crystal, symmetry, system, theory, remark, result, observed
BaSr2SbN, P4/mmm, -, r2SCAN+rVV10, -, ΔE_hull 46 meV atom⁻¹; cohesive energy E_c 3.85 eV per atom; DOS at the Fermi level 0.02 per eV per atom; γ_band 0.25 mJ/(mol K²); mass per unit volume 5.06 g cm⁻³; spin-orbit-corrected formation energy per atom -1.112 eV per atom, -
NiIr₃, I4/mmm, -, r2SCAN, -, ΔE_hull 18 meV atom⁻¹; cohesive energy E_c 6.50 eV per atom; DOS at the Fermi level 1.00 per eV per atom; γ_band 9.40 mJ/(mol K²); mass per unit volume 19.65 g cm⁻³; spin-orbit-corrected formation energy per atom 0.001 eV per atom, -
CaNiMnO4, Pmc21, -, "r2SCAN+U, quasi-harmonic to first order, at constant pressure, with the electrons' part, if any", -, r2SCAN+U isobaric heat capacity at 300 K 135.1 J/(mol K), -
Ti10CoSb5, I422, -, r2SCAN, -, ΔE_hull 5 meV atom⁻¹; cohesive energy E_c 4.57 eV per atom; DOS at the Fermi level 0.76 per eV per atom; γ_band 28.6 mJ/(mol K²); mass per unit volume 6.67 g cm⁻³; spin-orbit-corrected formation energy per atom -0.546 eV per atom, -
K₂O₂, Cmce, -, r2SCAN, -, constant-volume heat capacity at 50 K 22.0 J/(mol K); constant-volume heat capacity at 100 K 54.4 J/(mol K); constant-volume heat capacity at 200 K 79.2 J/(mol K); constant-volume heat capacity at 298 K 87.6 J/(mol K); constant-volume heat capacity at 600 K 96.0 J/(mol K); constant-volume heat capacity at 1000 K 98.4 J/(mol K), heat capacity = 100 J/(mol K) (298 K)
ScTiNiIr, F4̄3m, -, r2SCAN, -, ΔE_hull 51 meV atom⁻¹; cohesive energy E_c 5.84 eV per atom; DOS at the Fermi level 0.60 per eV per atom; γ_band 5.68 mJ/(mol K²); mass per unit volume 9.39 g cm⁻³; spin-orbit-corrected formation energy per atom -0.716 eV per atom, -
Ti₂BiSb, Pbcm, -, r2SCAN, -, ΔE_hull 18 meV atom⁻¹; cohesive energy E_c 3.95 eV per atom; DOS at the Fermi level 0.66 per eV per atom; γ_band 6.24 mJ/(mol K²); mass per unit volume 7.71 g cm⁻³; spin-orbit-corrected formation energy per atom -0.380 eV per atom, -
Hf₅ZrCo₆, Immm, -, r2SCAN, -, ΔE_hull 2 meV atom⁻¹; cohesive energy E_c 5.88 eV per atom; DOS at the Fermi level 0.41 per eV per atom; γ_band 11.6 mJ/(mol K²); mass per unit volume 11.54 g cm⁻³; spin-orbit-corrected formation energy per atom -0.403 eV per atom, -
Ba2Sr4Bi3F2, I4/mmm, -, r2SCAN+rVV10, -, ΔE_hull 62 meV atom⁻¹; cohesive energy E_c 3.89 eV per atom; DOS at the Fermi level 0.46 per eV per atom; γ_band 11.9 mJ/(mol K²); mass per unit volume 5.91 g cm⁻³; spin-orbit-corrected formation energy per atom -1.903 eV per atom, -
CuGa5, P21/m, -, r2SCAN, -, ΔE_hull 71 meV atom⁻¹; cohesive energy E_c 2.99 eV per atom; DOS at the Fermi level 0.30 per eV per atom; γ_band 4.26 mJ/(mol K²); mass per unit volume 6.57 g cm⁻³, -
TiAl2, Cmmm, -, r2SCAN, -, constant-volume heat capacity at 50 K 5.1 J/(mol K); constant-volume heat capacity at 100 K 27.3 J/(mol K); constant-volume heat capacity at 200 K 55.5 J/(mol K); constant-volume heat capacity at 298 K 65.1 J/(mol K); constant-volume heat capacity at 600 K 72.3 J/(mol K); constant-volume heat capacity at 1000 K 73.8 J/(mol K), -
NbFe₄In, F4̄3m, -, r2SCAN, -, ΔE_hull 25 meV atom⁻¹; cohesive energy E_c 4.60 eV per atom; DOS at the Fermi level 0.43 per eV per atom; γ_band 6.12 mJ/(mol K²); mass per unit volume 8.55 g cm⁻³, -
RuPt2Al3, P4/mmm, -, PBEsol+DMFT, -, Sommerfeld constant 3.342 mJ/(mol K²), -
TiCu₃Al₂, P4/mmm, -, PBEsol+DMFT, -, Sommerfeld constant 13.284 mJ/(mol K²), -
Sc₆MnPd₅, Immm, -, r2SCAN, -, ΔE_hull 31 meV atom⁻¹; cohesive energy E_c 4.74 eV per atom; DOS at the Fermi level 0.60 per eV per atom; γ_band 17.0 mJ/(mol K²); mass per unit volume 6.53 g cm⁻³, -
ordered Zr₀.₅Ti₀.₅Si₂, Pmma, -, PBEsol+DMFT, -, Sommerfeld constant 1.809 mJ/(mol K²), -
Ta3Mn8Mg, P3m1, -, PBEsol+DMFT, -, Sommerfeld constant 47.28 mJ/(mol K²), -
Ca₂Zr₂BiSb, P4mm, -, r2SCAN+rVV10, -, ΔE_hull 56 meV atom⁻¹; cohesive energy E_c 4.45 eV per atom; DOS at the Fermi level 0.27 per eV per atom; γ_band 3.78 mJ/(mol K²); mass per unit volume 6.08 g cm⁻³; spin-orbit-corrected formation energy per atom -0.814 eV per atom, -
CoPd₉Pt₂, P4/mmm, -, r2SCAN, -, ΔE_hull 25 meV atom⁻¹; cohesive energy E_c 4.43 eV per atom; DOS at the Fermi level 1.06 per eV per atom; γ_band 30.0 mJ/(mol K²); mass per unit volume 13.18 g cm⁻³; spin-orbit-corrected formation energy per atom -0.020 eV per atom, -
Sn2SiS4, P21/c, -, r2SCAN+rVV10, -, vib. entropy (50 K) 38.5 J/(mol K); vib. entropy (100 K) 91.0 J/(mol K); vib. entropy (200 K) 173.6 J/(mol K); vib. entropy (298 K) 232.4 J/(mol K); vib. entropy (600 K) 347.2 J/(mol K); vib. entropy (1000 K) 434.7 J/(mol K), -
NiGaSi, P4/nmm, -, r2SCAN, -, ΔE_hull 0.0 meV atom⁻¹; cohesive energy E_c 4.43 eV per atom; DOS at the Fermi level 0.30 per eV per atom; γ_band 2.10 mJ/(mol K²); mass per unit volume 6.28 g cm⁻³, -
hexagonal La(OH)₃, P6₃/m, -, r2SCAN, -, constant-volume heat capacity at 50 K 17.5 J/(mol K); constant-volume heat capacity at 100 K 49.0 J/(mol K); constant-volume heat capacity at 200 K 93.8 J/(mol K); constant-volume heat capacity at 298 K 116.2 J/(mol K); constant-volume heat capacity at 600 K 139.3 J/(mol K); constant-volume heat capacity at 1000 K 149.1 J/(mol K), "heat capacity = 117.4 J/(mol K) (298.15 K, adiabatic calorimetry)"
NiBiTe, P3m1, -, PBEsol+DMFT, -, Sommerfeld constant 3.117 mJ/(mol K²), -
Bi₂O₂Se, I4/mmm, pressure: 5 GPa, PBEsol, -, frequency of the lowest Γ-point optical mode (negative values denote imaginary frequencies) 74.60 cm⁻¹; mean coefficient of linear thermal expansion at T = 300 K 11.40 ppm/°C; basal-plane linear expansion coefficient α_⊥ at 300 K 10.66 ppm/°C; α_c at 300 K 12.88 ppm/°C; average Grüneisen parameter at 300 K 1.774; molar heat capacity at constant pressure and 300 K 112.80 J/(mol K), "Bi2O2Se (I4/mmm) at ambient pressure: linear thermal expansion coefficient = 28.2 10⁻⁶/K (along c, 298 to 398 K, X-ray diffraction)"
SrRh4P3, P4/mmm, -, PBEsol+DMFT, -, Sommerfeld constant 6.336 mJ/(mol K²), -
Pd2Al with Sb on 1 of 8 Al sites, -, -, r2SCAN, -, relative formation volume -7.57 %; formation energy (E_form) -0.786 eV/atom; E_hull (compound itself excluded from the hull) 0.0047 eV/atom, -
Sc₃Co₂Al, P4/mmm, -, r2SCAN, -, ΔE_hull 0.0 meV atom⁻¹; cohesive energy E_c 4.58 eV per atom; DOS at the Fermi level 0.37 per eV per atom; γ_band 5.22 mJ/(mol K²); mass per unit volume 4.57 g cm⁻³, -
VTeS, C2/m, -, r2SCAN+rVV10, -, ΔE_hull 105 meV atom⁻¹; cohesive energy E_c 4.31 eV per atom; DOS at the Fermi level 0.40 per eV per atom; γ_band 2.85 mJ/(mol K²); mass per unit volume 5.37 g cm⁻³; spin-orbit-corrected formation energy per atom -0.803 eV per atom, -
Ac₄Rh₃, C2/m, -, r2SCAN, -, ΔE_hull 7 meV atom⁻¹; cohesive energy E_c 5.02 eV per atom; DOS at the Fermi level 0.59 per eV per atom; γ_band 9.80 mJ/(mol K²); mass per unit volume 9.17 g cm⁻³; spin-orbit-corrected formation energy per atom -0.679 eV per atom, -
MoInO₄, P2₁/c, -, PBEsol+DMFT, -, Sommerfeld constant 24.540 mJ/(mol K²), -
NiSb with Zn on 4 of 10 Ni sites and Pb on 2 of 10 Sb sites, -, -, r2SCAN, it fails the test of stability, relative formation volume -10.77 %; formation energy (E_form) -0.1217 eV/atom; E_hull (compound itself excluded from the hull) 0.0625 eV/atom, -
MnPd6Cu2, C2/m, -, r2SCAN, -, ΔE_hull 87 meV atom⁻¹; cohesive energy E_c 4.09 eV per atom; DOS at the Fermi level 0.61 per eV per atom; γ_band 12.96 mJ/(mol K²); mass per unit volume 10.52 g cm⁻³, -